Calculated properties

Calculations on conduction electrons in In4BiAgS8 (space group R3m) with r2SCAN+SOC (remark: The undoped crystal's own electrons and holes change the coefficient by 10 μV/K or more up to 10¹⁹ per cm³ at 600 K and up to 10¹⁹ at 900 K, and the second set's often at heavier doping and lower temperature too. Those values hang on the gap, and on giving electrons and holes the same relaxation time. r2SCAN usually makes a gap too narrow. HSE06 gives these bands a gap of 0.66 eV) yield a S (300 K, doping 1e+18 cm⁻³) of -309 μV/K, a S (300 K, doping 1e+19 cm⁻³) of -131 μV/K and a S (300 K, doping 1e+20 cm⁻³) of -31 μV/K.
With DFT (PBEsol), we obtain for Mn2As (space group P4/nmm) an atomic volume of 13.0 Å^3/atom. Experimentally, it has a volume of 14.86 Å³/atom (diffraction).
With r2SCAN+rVV10, we obtain for GdHBr2 (space group P63/mmc) an energy above hull (E_hull) of 0.0 meV/atom, an atomisation energy per atom of 4.14 eV per atom and a crystal density of 5.85 g/cm³.
With DFT (PBEsol), we obtain for NiPdIn2 (space group Pmm2) (+1% biaxial strain in the (001) plane, other dimensions held) a density of states within about 0.4 eV of the Fermi energy of 0.430 states/eV per atom, a total energy per atom referenced to zero strain of 3.009 meV/atom and a half-trace of the in-plane stress tensor (compression negative) of 2.866 GPa.
Calculations on C3H5N4NaO6 (space group P21/c) with r2SCAN+rVV10 yield a calculated bandgap of 3.67 eV.
Calculations on the 121Sb Mössbauer effect in GaPd4Sr2Sb3 (space group P-4m2) with DFT (r2SCAN) yield a mean IS (vs. InSb) of 1.19 mm/s.
Calculations on PdBa2H4 (space group Pnma) with DFT (r2SCAN) yield a bulk modulus divided by modulus of rigidity of 1.73, a vl of 3.65 km/s, a shear sound velocity of 2.08 km/s, an average sound velocity of 2.31 km/s, a θ_Debye of 268 K and a κL,min of 0.66 W m-1 K-1.
With DFT (r2SCAN), we obtain for SrPt3Zn2 (space group P6/mmm) a partial DOS of Sr 4d states at EF per eV and Sr atom of 0.32, a partial DOS of Pt 5d states at EF per eV and Pt atom of 0.24 and a partial DOS of Zn 3d states at EF per eV and Zn atom of 0.010.